[r²SCAN] V4Fe3Co (space group P4/mmm): incompressibility = 140 GPa
[r2SCAN+rVV10] CaLa₃Y₂Se₆ (space group C2/m, no. 12): plasma frequency = 3.97 eV, rms electron group velocity at E_F = 5.76 ×10⁵ m/s, ρ_0λ product = 19.1 ×10⁻¹⁶ Ω m², smallest intraband plasma frequency = 3.74 eV, largest principal plasma frequency = 4.24 eV, ρλ product along the best axis = 17.2 ×10⁻¹⁶ Ω m²
[r²SCAN] Ti₂Ge (space group I4/mcm, no. 140): NN Ge–Ge separation = 2.53 Å, NN Ti–Ti separation = 2.65 Å
[r²SCAN] NiCuZn₂ (space group Cmmm, no. 65): interband imaginary permittivity ε″ at 0.5 eV = 44, interband imaginary permittivity ε″ at 0.75 eV = 35, interband imaginary permittivity ε″ at 1 eV = 12, interband imaginary permittivity ε″ at 1.25 eV = 12, interband imaginary permittivity ε″ at 1.5 eV = 15, interband imaginary permittivity ε″ at 2 eV = 14
[HSE06] alpha-Al₂O₃ (space group R3̄c, no. 167), nitrogen–zirconium complex (N_O–Zr_Al): metastable triple donor level (2+/3+) above E_v = 0.44 eV, metastable triple donor level (2+/3+) below E_c = 7.67 eV
[AK13] CsCuCdSe₂ (space group Cmme, no. 67): direction-averaged hole mass m_h (harmonic mean) = 1.795 m₀
[HSE06] K3OCl (space group Pnma): calculated energy gap = 2.42 eV
[r2SCAN + SOC] LaMg₂TaN₄ (space group Pmn2₁, no. 31), electron carriers: thermoelectric power at 300 K and a carrier density of 1e+18 cm⁻³ = -423 μV/K, thermoelectric power at 300 K and a carrier density of 1e+19 cm⁻³ = -230 μV/K, thermoelectric power at 300 K and a carrier density of 1e+20 cm⁻³ = -78 μV/K, thermoelectric power at 300 K and a carrier density of 1e+21 cm⁻³ = -27 μV/K
[r²SCAN] Sc2CoNiAl (space group Imm2): Sc-3d N(E_F) per eV per Sc atom = 0.65, Co-3d N(E_F) per eV per Co atom = 0.71, Ni-3d N(E_F) per eV per Ni atom = 0.36, Al-3p N(E_F) per eV per Al atom = 0.54
[r²SCAN] SrCa2MgF8 (space group P2/m): energy offset between the first and second valence bands = 0.00 eV
[LDA] FePt (space group R3̄m, no. 166): E_f = -0.04 eV atom⁻¹ [experimental value: FePt (P4/mmm): formation enthalpy -45.9 kJ/mol]
[r2SCAN+rVV10] Sn₂(PO₄)Cl (space group P1̄, no. 2): average voltage vs. Li down to 1.5 V = 2.52 V, capacity for lithium uptake on discharge to 1.5 V = 291 mAh/g, ΔV/V (Li half-cell, discharged to 1.5 V) = 23 %, proportion of total capacity available from complete Sn reduction = 100 %
[r2SCAN+rVV10] FrAlBr4 (space group Pnma): electric field gradient V_zz at Fr = -7.33 ×10²¹ V/m², quadrupole asymmetry parameter for francium = 0.26, electric field gradient V_zz at Al = -0.35 ×10²¹ V/m², quadrupole asymmetry parameter for aluminum = 0.59, Al quadrupolar coupling magnitude = 1.25 MHz, highest NQR transition frequency for Al = 0.353 MHz
[r²SCAN] Pd₁₂Sn₃As (space group P4/mmm, no. 123): absorptive part ε_2 of the interband dielectric function averaged from 800 to 2500 nm = 47
[SevenNet-l3i5 (machine-learned potential)] Sc₃RuIr₂Ga₃ (space group P6̄2m, no. 189): G_VRH = 26.02 GPa, Young's modulus (Voigt–Reuss–Hill average) = 73.51 GPa, C11 = 202.2 GPa, C12 = 144.8 GPa, C13 = 118.2 GPa, C33 = 140.9 GPa
[r²SCAN] Pu3O5N (space group C2/c): E_f = -3.11 eV atom⁻¹
[r²SCAN] Sc₂Rh₅B₂As (space group P4/mbm, no. 127): calculated energy gap = 0.00 eV
[WC] alpha-GaBr₂ (space group Pnna, no. 52), (001) slab, d_slab = 5.0 Å: surface ionisation energy = 6.37 eV
[r2SCAN+rVV10 with HSE06 band edges] SrMg₂As₂ (space group P3̄m1, no. 164), missing arsenic atom (v_As) (remark: further charges may be stable): zero-phonon line for electron capture in charge state +2 = 1.64 eV, relaxation energy for electron capture in charge state +2 = 0.38 eV, average phonon energy for electron capture in charge state +2 = 24 meV, lower limit on the Huang–Rhys factor for electron capture by a center of charge +2 = 15.8, classical barrier height E_b for radiationless electron capture at defect charge +2 = 1.04 eV, emission peak energy for radiative electron capture in charge state +2 = 1.26 eV
[r²SCAN] YRh₃Sn₂ (space group P6/mmm, no. 191): ρ × λ (worst axis) = 59.9 ×10⁻¹⁶ Ω m²
[r²SCAN] MgZrCdTl (space group Pmmm): DOS at E_F with SOC = 0.38 per eV per atom
[r²SCAN] Ce5Mn2B6 (space group R-3m): cell volume per atom = 16.0 Å³ per atom
[HSE06] HfO₂ glass, selenium replacing hafnium (Se_Hf), averaged over sites (remark: this method failed its lab check; a learned potential made the glass): double donor level (+/2+) above E_v = 2.22 eV, double donor level (+/2+) below E_c = 3.44 eV, donor level (0/+) above E_v = 0.96 eV, donor level (0/+) below E_c = 4.70 eV, acceptor level (-/0) above E_v = 3.71 eV, acceptor level (-/0) below E_c = 1.94 eV
[r²SCAN] B19 WIr (space group Pmma), at 600 K: median mean free path (MFP) of heat-conducting phonons = 24 nm, median phonon group velocity (heat-carrying modes) = 1.7 km s⁻¹, median phonon lifetime (heat-carrying modes) = 14 ps
[r²SCAN] ScCrO₄ (space group I4₁/amd, no. 141), nonmagnetic calculation: N(E) within ~0.4 eV of E_F = 0.772 states/eV per atom, energy relative to the FM-initialized state = 388.8 meV per Cr atom
[r2SCAN + SOC] TiNi₂Pd₃ (space group Cmmm, no. 65): spin magnetization = 0.13 T
[r2SCAN + SOC] TiNi9In2 (space group P4/mmm): spin magnetization = 0.13 T
[r²SCAN] ScAgAl₂ (space group Pnma, no. 62): incompressibility = 95 GPa
[r2SCAN+rVV10 with HSE06 band edges] 1T-ZrSe2 (space group P-3m1), Ta on Zr's site, in the growth that favours it most: midgap formation energy = 0.27 eV
[PET-OMat-S (machine-learned potential)] PbCd₂SSe₂ (space group P3m1, no. 156) (remark: without LO-TO splitting): highest Γ-point phonon frequency = 226 cm⁻¹
[r²SCAN] Nb₃NiB₇ (space group Cmcm, no. 63): NN B–B separation = 1.69 Å, shortest Ni–B bond length = 2.16 Å, shortest Nb–B bond length = 2.39 Å
[the study of a defect (r2SCAN, against HSE06's band edges)] Ag₂Ga₂SeS₃ (space group C2, no. 5), cobalt replacing gallium (Co_Ga): E_f(defect) at E_F = (E_V + E_C)/2 for the most favorable chemical potentials = 0.44 eV, defect formation energy at mid-gap on the lowest-energy site under the most favorable growth conditions = 0.44 eV